[GFN1-xTB (tight binding)] InGa5P6 in Cm, (001) plane strained biaxially by +3%: cell volume per atom = 23.6 Å³/atom
[r2SCAN meta-GGA] ThNCl in P4/nmm: cell volume per atom = 19.5 Å³/atom
[PET-MAD-S 1.6 (machine-learned potential)] stishovite (SiO2) in P42/mnm, uniaxial strain ∥ [110]: +2%: cell volume per atom = 7.9 Å³/atom; vs lab value: unstrained SiO2 (P42/mnm): volume 7.75 Å³/atom (diffraction)
[r2SCAN meta-GGA] CaAuIn2 in Cmcm: cell volume per atom = 23.6 Å³/atom; vs lab value: volume 23.29 Å³/atom (diffraction)
[r2SCAN meta-GGA] ScCo5 in P6/mmm: cell volume per atom = 12.9 Å³/atom
[PET-OMAD-S (machine-learned potential)] Al2PAs in P-4m2: cell volume per atom = 21.6 Å³/atom
[DFT (PBEsol)] Al4As3P in P-43m: cell volume per atom = 22.3 Å³/atom
[r2SCAN meta-GGA] HgMnF4 in I41md: cell volume per atom = 14.7 Å³/atom
[r2SCAN meta-GGA] RbZr2N3 in P-3m1: cell volume per atom = 14.8 Å³/atom
[r2SCAN+D4] P4N2H4S5 in P1: cell volume per atom = 17.7 Å³/atom
[r2SCAN+rVV10] CaPdO2 in C2/m: cell volume per atom = 12.9 Å³/atom
[SCAN] ZnO in F-43m: cell volume per atom = 11.8 Å³/atom; vs lab value: ZnO (P63mc): volume 11.90 Å³/atom (298 K, diffraction)
[DFT (PBEsol)] Li17Nb3Rh2Te8 in P4/nmm: cell volume per atom = 20.8 Å³/atom
[r2SCAN meta-GGA] La2Pt2Pb in P4/mbm: cell volume per atom = 25.3 Å³/atom
[DFT (PBEsol)] ReSnS2Te2 in Imm2: cell volume per atom = 27.2 Å³/atom
[r2SCAN meta-GGA] CsInF2 in C2/c: cell volume per atom = 24.6 Å³/atom
[r2SCAN+rVV10] TaSb in P63/mmc: cell volume per atom = 20.7 Å³/atom
[r2SCAN meta-GGA] YCoIrB2 in I-4m2: cell volume per atom = 13.0 Å³/atom
[DFT (PBEsol)] BN in F-43m, -1.5% uniaxial strain along [110]: cell volume per atom = 5.8 Å³/atom; vs lab value: unstrained BN (F-43m): volume 5.91 Å³/atom (diffraction)
[r2SCAN+rVV10] Lu2SnTe4 in C2/m: cell volume per atom = 33.7 Å³/atom
[r2SCAN meta-GGA] Bi2Si3O6(BO3)2 in I213: cell volume per atom = 14.0 Å³/atom
[rev-vdW-DF2] Nb3CN2 in I4/mmm: cell volume per atom = 10.9 Å³/atom
[DFT (PBE)] ScTiSb in I4/mmm: cell volume per atom = 21.1 Å³/atom
[r2SCAN meta-GGA] Sr2Y3As3 in I4/mmm: cell volume per atom = 32.2 Å³/atom
[r2SCAN+U] Ni2Mn3O6 in C2: cell volume per atom = 10.6 Å³/atom
[r2SCAN meta-GGA] Ta5Zn18 in Pmmm, no spin: cell volume per atom = 15.1 Å³/atom
[r2SCAN meta-GGA] CsCl-type PdCa: cell volume per atom = 21.5 Å³/atom
[r2SCAN meta-GGA] ThNi2B6 in Immm: cell volume per atom = 9.3 Å³/atom
[DFT-LDA] YAg in R-3m: cell volume per atom = 22.1 Å³/atom; vs lab value: YAg (Pm-3m): volume 23.52 Å³/atom (diffraction)
[r2SCAN meta-GGA] TiReC2 in P63/mmc: cell volume per atom = 9.9 Å³/atom
[r2SCAN meta-GGA] ZrSeS2 in Pnma: cell volume per atom = 22.5 Å³/atom
[r2SCAN meta-GGA] NiFe2VO6 in Pc: cell volume per atom = 9.8 Å³/atom